Calculated properties

crystal, symmetry, system, measured, functional, remark, result
MoSi2-type Ti2Pd, I4/mmm, "+1.5% biaxial strain in the (001) plane, other dimensions held", -, MEAM (force field), doubtful: it relaxed to a cell whose proportions differ from the given one's by over 8%, E_strained − E_unstrained 6.504 meV atom⁻¹; average of the two in-plane principal stresses (tension taken as positive) 4.171 GPa
GaBNAs, P-6m2, -, -, PBE+D3(BJ), -, ΔHf 0.18 eV per atom
rock-salt potassium iodide, -, -, "a = 7.066 Å, density 3.128 g/cm³ (cubic, single crystal, 300 K)", PBEsol, -, cell parameter a 7.014 angstrom; calculated density 3.196 g/cm3; average nearest-neighbor distance 3.507 angstrom; mean nearest-neighbour (NN) distance of potassium for a coordination number of 6 3.507 angstrom
lithium iron telluride (Li2FeTe2), Ibam, -, -, r²SCAN, -, calculated density 4.69 g/cm3; E_hull (compound itself excluded from the hull) 57 meV atom⁻¹; atomisation energy per atom 3.19 eV per atom
vanadyl arsenate, P4/n, -, -, r²SCAN+U, -, calculated density 4.08 g/cm3; E_hull (compound itself excluded from the hull) 6 meV atom⁻¹
tetragonal silicon(IV) sulfide, -, under biaxial strain of -1.5% in the (001) plane, -, PBEsol on HSE06 bands + SOC, -, "mean mobility of electrons over crystal directions at room temperature 138.2 cm2/V·s; electron mobility μn (avg. in strained plane, T = 300 K) 129.2 cm2/V·s; μn (300 K, normal to strain plane) 156.3 cm2/V·s; μh (300 K, directional average) 23.27 cm2/V·s; 300 K average hole mobility in the plane of the applied strain 24.16 cm2/V·s; out-of-plane hole mobility at room temperature (normal to the strain plane) 21.50 cm2/V·s"
fluorite-type strontium dichloride, Fm-3m, -, bulk modulus 36.2 GPa, LDA, -, K0 44 GPa
cesium niobium sulfide (CsNb3S6), P-31m, -, -, r²SCAN, -, "smallest principal value of ħω_p 0.25 eV; solar absorptivity of a planar surface 61 %; plasma frequency anisotropy ωp,mid/ωp,max along the principal axes 1; reflectivity at 555 nm 24 %; localized surface plasmon resonance quality factor −ε1/ε2 at 555 nm 0.00"
La-Cu compound LaCu2, P6/mmm, +0.8% [0001] uniaxial strain, "unstrained LaCu2 (P6/mmm): a = 4.345, c = 3.819 Å (diffraction)", PBEsol, -, cell parameter a 4.264 angstrom; length of lattice vector c 3.780 angstrom; calculated density 7.421 g/cm3; average nearest-neighbor distance 2.676 angstrom; shortest Cu–X distance (X in the first shell) 2.462 angstrom; longest Cu bond length in the first coordination shell 2.462 angstrom
Tm-Mg-Ir compound TmMg4Ir5, P4/m, -, -, r²SCAN, -, ΔHf -0.47 eV per atom
In-Au-Pt-Sn compound InAuPtSn, P3m1, -, -, PET-MAD-S 1.6 (machine-learned potential), -, ΔHf -0.42 eV per atom
"ZnSe–44% ZnS solid solution with 10^16 cm⁻³ Na doping, grown at 1000 °C (anion share 1)", -, -, -, VASP (PBEsol with hybrid band edges), -, base-10 logarithm of the equilibrium solubility in cm⁻³ 17.65; chemical potential excess over saturation -0.611 eV
zinc-blende ZnS, F-43m, "+2.4% biaxial strain in the (001) plane, other dimensions held", -, LDA, -, E_strained − E_unstrained 12.10 meV atom⁻¹; average of the two in-plane principal stresses (tension taken as positive) 4.096 GPa
potassium lithium telluride (KLiTe), P4/nmm, "Cd dopant on a Li site (Cd_Li), 1-in-8 doping, with +1.5% equibiaxial strain parallel to (001)", -, SevenNet-l3i5 (machine-learned potential), -, substitutional energy 0.98 eV
thallous chloride, Fm-3m, -, "TlCl (phase not stated): hole mass 0.98 m_e (transverse, polaron mass, 100 ellipsoid, at 5 K or lower, cyclotron resonance)", r²SCAN, -, orientationally averaged effective hole mass (harmonic average) 0.477 m_e
Nb-In compound NbIn3, Fm-3m, -, -, PBE, -, volume per atom 22.9 Å³ per atom
Li2CrO3, Cmc21, -, -, r²SCAN+U, -, ΔHf -2.17 eV per atom
Ta3TiC4, I4/mmm, -, -, PBEsol, -, "ρab (phonon-limited, 300 K) 13.80 μΩ·cm; phonon contribution to the c-axis resistivity at room temperature 16.59 μΩ·cm; total EPC strength λ 0.579; electronic MFP λe (T = 300 K) 5.808 nm"
Hf-Mn-Fe compound Hf2Mn3Fe, P63/mmc, -, -, r²SCAN, -, maximum local magnetic moment 2.94 μB; magnetisation μ0M 0.53 T; magnitude of the spin polarization at the Fermi level 1 %; energetic preference for ferromagnetism over the lowest-lying alternative ordering -84 meV per magnetic atom
tungsten molybdenum telluride (WMo2Te6), Cm, -, -, DD-r²SCANH with spin-orbit coupling, -, "bandgap difference (lowest direct − fundamental, DD-r2SCANH) 0.32 eV"
cubic barium calcium tungsten oxide, -, -, Ba2CaWO6 (I4/m): volume 14.81 Å³/atom (diffraction), HSE06, -, volume per atom 14.8 Å³ per atom
yttrium zirconium selenide (YZrSe2), R-3m, -, -, PBEsol, -, volume per atom 21.3 Å³ per atom
hafnium titanate(010), P21/m, film 5.5 angstroms in thickness, -, HSEsol, -, calculated lowest direct bandgap 5.300 eV
NbS2Cl2, C2/m, -, -, r²SCAN+D3, -, ΔHf -1.26 eV per atom
cobalt copper antimonide (Co3Cu3Sb2), P4mm, -, -, PET-OMat-S (machine-learned potential), -, K0 124 GPa
Al2NP, R3m, -1.6% biaxial strain in the (0001) plane, -, PBE+D3(BJ), -, volume per atom 14.5 Å³ per atom
In2AsSb, R3m, "(11-20) surface, 4.5 Å film", -, PBE+D3(BJ), -, E_vac − E_VBM 4.84 eV
LaOSe, I41/acd, -, -, r²SCAN+rVV10, -, calculated smallest direct gap 1.73 eV
omega-titanium, -, -, Ti (P63/mmc): plasma energy 2.52 eV (Drude fit by eye to infrared optical constants), optB88-vdW, -, density of states within about 0.2 eV of the Fermi energy 1.029 states/eV per atom; average Fermi velocity 2.230 10⁵ m/s; polarization-averaged intraband plasma energy 3.206 eV; free-carrier plasma energy in the ab plane 3.187 eV; intraband plasma energy for polarisation parallel to the c axis 3.245 eV; ρ0λ averaged over transport directions 13.65 10⁻¹⁶ Ω m²
PbMgSe2, R-3m, -, -, PBEsol, -, calculated density 6.642 g/cm3; average nearest-neighbor distance 2.837 angstrom; cell parameter a 4.074 angstrom; length of lattice vector c 20.32 angstrom; mean Mg-site bond distance (CN = 6) 2.770 angstrom
lithium nickel germanide (Li2Ni3Ge), R-3m, -, -, r²SCAN, -, calculated density 5.76 g/cm3; E_hull (compound itself excluded from the hull) 19 meV atom⁻¹; atomisation energy per atom 3.72 eV per atom; electronic density of states at the Fermi level N(EF) 0.44 per eV per atom
δ-tungsten monocarbide, -, -, -, PBEsol, -, density of states within about 0.2 eV of the Fermi energy 0.147 states/eV per atom; polarization-averaged intraband plasma energy 3.315 eV; free-carrier plasma energy in the ab plane 3.351 eV; intraband plasma energy for polarisation parallel to the c axis 3.241 eV; ρ0λ averaged over transport directions 24.80 10⁻¹⁶ Ω m²; ρλ perpendicular to the c-axis 23.51 10⁻¹⁶ Ω m²